Task: estimate the r²SCAN+rVV10 shifted to the HSE06 gap result for Ba3InSe4Br [No. 140].
Answer: RI at 589 nm (polarization ⊥ c) 2.40 and nc(589 nm) 2.47

Task: estimate the PET-OMat-S (machine-learned potential) result for NaAuCdS2 [No. 156].
Answer: lowest ω_opt(Γ) (< 0 if imaginary) 31.22 cm-1

Q: What does r²SCAN with HSE06's shift give for amorphous B59N41 at 2.877 g/cm³ (remark: a learned potential made the glass; this method failed a lab check: refractive index)?
A: The n (λ = 633 nm) is 2.685.

Q: What does HSE06 + SOC give for free holes in Sr4GaTaO8 [No. 65]?
A: The maximum power factor per unit relaxation time (PF/τ) at 300 K is 13 ×10¹⁰ W/(m K² s), the maximum power factor per unit relaxation time (PF/τ) at 600 K is 26 ×10¹⁰ W/(m K² s) and the maximum power factor per unit relaxation time (PF/τ) at 900 K is 33 ×10¹⁰ W/(m K² s).

Task: estimate the r²SCAN+D3(BJ) result for Hf2ZrS3Se3 [No. 156] (pressurized to 2 GPa) (remark: without LO-TO splitting).
Answer: highest optical phonon frequency at Γ 338 cm-1

Q: What does r²SCAN+rVV10 give for Na2Ga2TeSe3 [No. 5]?
A: The hull distance is 16 meV atom⁻¹, the cohesive energy is 3.28 eV per atom, the theoretical density is 4.17 g/cm³ and the formation energy with SOC is -0.913 eV per atom.

Task: estimate the r²SCAN with HSE06 band edges result for largely disordered Mg3Ru deposited on amorphous ZrO2, with 4.5 interfacial O atoms per nm² (remark: a learned potential made the glass; doubtful).
Answer: hole Schottky barrier 4.291 eV

Task: estimate the r²SCAN result for InGa6N5As2 [R3m].
Answer: theoretical density 6.009 g/cm³, mean nearest-neighbor separation 2.045 Å, lattice parameter a 3.233 Å, c-axis lattice parameter 68.98 Å and average N-site bond length (4 nearest neighbors) 1.991 Å

Q: What does BEEF-vdW give for lithium gallium diselenide [No. 115]?
A: The average volume per atom is 24 Å3/atom.
Experiment gives LiGaSe2 (Pna21) a volume of 22.98 Å³/atom (diffraction).

Q: What does sX-LDA give for the (100) surface plane of CdHgS2 [No. 33] (thickness t = 7.2 Å)?
A: The calculated smallest direct gap is 1.801 eV.

Task: estimate the r²SCAN result for La2CoRu [No. 11].
Answer: bulk modulus B 45 GPa

Q: What does PET-MAD-S 1.6 (machine-learned potential) give for Sr2AlAsO6 [No. 225]?
A: The lowest ω_opt(Γ) (< 0 if imaginary) is 154.6 cm-1.

Q: What does r²SCAN give for K2PtH4 [No. 123]?
A: The average volume per atom is 18 Å3/atom.

Task: estimate the r²SCAN result for lanthanum gallium garnet [No. 230].
Answer: pressure coefficient of the band gap dE_g/dP 36.4 meV/GPa, calculated volumetric deformation potential of the energy gap -5.86 eV, calculated volume deformation potential of the minimum direct band gap -5.86 eV and bulk modulus −V(∂P/∂V) 161 GPa

Q: What does r²SCAN give for Ac3AlVS7 [No. 173]?
A: The E_form is -2.1 eV per atom.

Q: What does r²SCAN give for Y2Pd4CuP3 [No. 115]?
A: The interband contribution to ε2 at 0.5 eV is 56, the interband contribution to ε2 at 0.75 eV is 42, the interband contribution to ε2 at 1 eV is 28, the interband contribution to ε2 at 1.25 eV is 19, the interband contribution to ε2 at 1.5 eV is 17 and the interband contribution to ε2 at 2 eV is 14.

Q: What does HSE give for MgAgZn2Se4 [No. 5]?
A: The calculated band gap is 0.0 eV.

Task: estimate the HISS result for C9H11ClN2O [No. 2] (pressurized to 1.5 GPa) (remark: doubtful).
Answer: directional harmonic mean hole mass ⟨1/mh*⟩⁻¹ 1.517 m0

Q: What does r²SCAN give for Li2B2S5 [No. 63] (300 K)?
A: The force from third-order IFCs as % of that from second-order IFCs at classical thermal displacements is 17 and the percentage of the inverse lifetime of heat-carrying phonons due to four-phonon collisions is 13.

Q: What does r²SCAN give for CrFeIr6 [P4/mmm]?
A: The G is 186 GPa, the Young modulus is 464 GPa, the Poisson's ratio is 0.25, the theoretical density is 19 g/cm³, the bulk modulus −V(∂P/∂V) is 306 GPa and the universal anisotropy is 0.41.

Task: estimate the r²SCAN result for V2GaC [P63/mmc].
Answer: theoretical density 6.48 g/cm³, formation energy with respect to competing phases -58 meV atom⁻¹, cohesive energy 5.54 eV per atom and total density of states (TDOS) at EF 0.58 per eV per atom
Measurements on V2GaC (P63/mmc) find a density of 6.39 g/cm³ (theoretical density from lattice parameters).

Task: estimate the r²SCAN+rVV10 result for lead bromoiodide [No. 62].
Answer: calculated smallest direct gap 3.00 eV and calculated band gap including spin-orbit coupling 2.09 eV

Task: estimate the r²SCAN+U result for ScCrO3 [Pnma] (at 600 K).
Answer: phonon frequency at which cumulative κ_lat reaches 50% of the total 100 cm-1 and phonon frequency at which cumulative κ_lat reaches 90% of the total 395 cm-1

Task: estimate the r²SCAN result for Na2Ca2WO6 [No. 12].
Answer: electron effective mass mn* (density of states) 2.9 m0, NC (300 K) 1.3e+20 per cm³, energy difference between the first and second conduction bands 0.13 eV, hole effective mass 5.6 m0, density of states effective mass of holes 12 m0 and NV (300 K) 1e+21 per cm³

Task: estimate the HSE result for a Mg substitutional on Na in Na2Li(NH2)3 [No. 84] (2f position, fractional coordinates 0.5, 0.5, 0.25).
Answer: donor level (+1/0) above Ev 3.96 eV and donor level (+1/0) below Ec 0.03 eV

Q: What does r²SCAN give for YZr2N3 [No. 164]?
A: The polarization-dependent reflectance difference (633 nm) is 6 points, the avg. imaginary dielectric constant from band-to-band transitions (800–2500 nm) is 17.4, the mean absorption cross section per unit volume of a small sphere in water at wavelengths from 700 to 1350 nm is 2.2 μm² per μm³ and the mean absorption cross section per unit volume of a small sphere in water at wavelengths from 400 to 700 nm is 51.8 μm² per μm³.

Q: What does r²SCAN+rVV10 give for the Al3Sc (111)/berlinite-structured GaPO4 (01−12) interface?
A: The equilibrium interfacial distance d0 is 1.18 Å.

Task: estimate the optB88-vdW result for SrHg4Ge3 [No. 123].
Answer: calculated band gap 0.0 eV

Task: estimate the r²SCAN result for Cr2IrAl2B2 [No. 65].
Answer: C11 510 GPa, C12 134 GPa, C13 120 GPa, C22 452 GPa, C23 133 GPa and C33 474 GPa

Q: What does r²SCAN give for Na3BiO4 [P2/c]?
A: The electron effective mass mn* (density of states) is 0.42 m0, the NC (300 K) is 6.9e+18 per cm³, the energy difference between the first and second conduction bands is 1.66 eV, the hole effective mass is 5.5 m0, the density of states effective mass of holes is 9.7 m0 and the NV (300 K) is 7.6e+20 per cm³.

Q: What does r²SCAN give for EuRh2Si2 [No. 139]?
A: The d ln μ/d ln V of the magnetic moment μ is 0.02 and the bulk modulus −V(∂P/∂V) is 119 GPa.

Q: What does r²SCAN give for Nb2VN3 [No. 155] (+0.8% strain applied along the [1-100] axis)?
A: The average volume per atom is 10 Å3/atom.